DFT results

Task: estimate the r²SCAN result for Ga3 Pd4 Sr2 (space group Cmce, no. 64).
Answer: Sr 4d contribution to N(E_F) in states per eV per Sr atom 0.34, Pd 4d contribution to N(E_F) in states per eV per Pd atom 0.20, Ga 4s contribution to N(E_F) in states per eV per Ga atom 0.067 and Ga 4p contribution to N(E_F) in states per eV per Ga atom 0.50

Task: estimate the r²SCAN with HSE06 band edges result for La on Ba's site in BaY4Si5O17 (space group P21/m).
Answer: unpaired-spin count for q = +1 0.00 and unpaired-spin count for q = 0 1

Q: What does HSE06 + spin-orbit coupling give for conduction-band electrons in F1 In1 O3 Te1 (space group P2₁/c, no. 14)?
A: The S at carrier concentration 1e+18 cm⁻³ and T = 900 K is -720 μV K⁻¹, the S at carrier concentration 1e+19 cm⁻³ and T = 900 K is -522 μV K⁻¹, the S at carrier concentration 1e+20 cm⁻³ and T = 900 K is -324 μV K⁻¹ and the S at carrier concentration 1e+21 cm⁻³ and T = 900 K is -136 μV K⁻¹.

Q: What does r²SCAN+SOC give for Ir1 Ru2 W1 (space group Ama2, no. 40)?
A: The cell volume per atom is 14.2 Å3/atom.

Task: estimate the r²SCAN result for Au1 P2 Pd1 Sr2 (space group P6̄m2, no. 187).
Answer: formation energy from the elements -1.09 eV atom⁻¹

Q: What does r²SCAN give for a-Ga₁₂.₂Sn₁₁.₄Zn₈Zr₆.₅O₆₂ (remark: a learned potential made the glass)?
A: The static dielectric constant is 14.357.

Task: estimate the r²SCAN+rVV10 result for SrCaBi4 (space group Pm).
Answer: worst-axis ρ_0λ 103 ×10⁻¹⁶ Ω m²

Q: What does r²SCAN give for perovskite LuGaO₃ (at a temperature of 600 K)?
A: The lattice contribution to the thermal conductivity parallel to a is 3.2 W/m-K, the b-axis lattice thermal conductivity is 3.2 W/m-K and the lattice part of the thermal conductivity along c is 3.4 W/m-K.

Task: estimate the r²SCAN0 result for SiO2 (space group Ama2) (at 16 GPa).
Answer: theoretical minimum direct energy gap 9.691 eV
Measurements on SiO2 (P42/mnm) at ambient pressure find an optical gap of 8.75 eV (single crystal, 290 K, optical absorption threshold).

Task: estimate the r²SCAN+rVV10 result for Ba₂ZnSb₂ (110)/RbErO₂ (101̄4).
Answer: interfacial work of separation 0.51 J m-2, shortest interatomic distance across the interface 2.80 Å and interfacial dipole 1.05 eV

Q: What does r²SCAN give for Fe3 Mn1 V4 (space group P4/mmm, no. 123)?
A: The avg. Bader charge (V) is 0.73 e, the avg. Bader charge (Mn) is -0.56 e and the avg. Bader charge (Fe) is -0.79 e.

Task: estimate the r²SCAN with HSE06 band edges result for Fe on Zn's site in Zn2TaN3 (space group Cmc21).
Answer: emission linewidth at 300 K for hole capture by the 0 charge state 0.43 eV

Q: What does PBEsol give for La2 Mn2 O3 Te2 (space group I4/mmm, no. 139)?
A: The highest spin magnetic moment among all atomic sites is 3.719 μB.

Task: estimate the PET-OMAD-S (machine-learned potential) result for Nb5WC3N3 (space group P3m1) (-2.25% biaxial strain in the (10-10) plane).
Answer: E_strain 22.59 meV per atom and mean in-plane stress (negative in compression) -15.75 GPa

Q: What does r²SCAN+U give for 4H-BaSrMn₂O₆?
A: The cell volume per atom is 12.2 Å3/atom.

Task: estimate the HSE06 result for As1 Pd1 Sc1 (space group P6̄2m, no. 189).
Answer: theoretical energy gap 0.00 eV

Task: estimate the r²SCAN+U result for Mn1 O4 Rb2 (space group Pnma, no. 62) (remark: without LO-TO splitting).
Answer: highest-frequency Γ mode without LO–TO splitting 942 cm⁻¹

Q: What does r²SCAN give for Mn1 O4 Sr3 (space group Pmn2₁, no. 31)?
A: The modulus of rigidity (G) is 50 GPa and the modulus of elasticity is 128 GPa.

Q: What does r²SCAN give for Al1 Cd3 Pd4 (space group I4/mmm, no. 139)?
A: The density of states within about 0.2 eV of the Fermi energy is 0.363 states/eV per atom.

Q: What does r²SCAN+rVV10 give for Ca1 F10 Te2 (space group C2/c, no. 15)?
A: The energy above the convex hull is 9 meV per atom, the cohesive energy per atom is 3.97 eV atom⁻¹, the density ρ is 4.56 g/cm^3 and the ΔE_f with SOC is -2.717 eV atom⁻¹.

Task: estimate the HSE06 result for AlTaVO6 (space group P42nm).
Answer: theoretical smallest valence-to-conduction band separation at the same k-point 3.19 eV and theoretical E_g (with SOC) 3.09 eV

Q: What does r²SCAN give for O8 Si1 Sn6 (space group P6₃mc, no. 186)?
A: The mean ε_∞ is 5.13.

Q: What does r²SCAN give for Mn3Co4Ge6 (space group Cmm2)?
A: The maximum local moment m_max is 3.99 μB, the magnetisation μ_0M is 0.70 T, the magnitude of the spin polarization at the Fermi level is 16 % and the energy by which FM order is favored over the best competing order is 8 meV per magnetic atom.

Task: estimate the PBEsol + spin-orbit coupling result for ordered Ta₂W₀.₅Mo₀.₅ (space group P4/mmm, no. 123).
Answer: temperature coefficient of resistivity at 300 K 0.36 % per K, 77 K resistivity 1.8 μΩ-cm, electrical resistivity ρ at 300 K of a 8 nm wire oriented along the most favourable of the three axes 17 μΩ-cm, current-weighted average electron MFP ⟨ℓ⟩ at 300 K 7.0 nm, Drude momentum relaxation time at 300 K 9.4 fs and electronic thermal conductivity κ_e at 300 K estimated using the Wiedemann-Franz law 64 W/m-K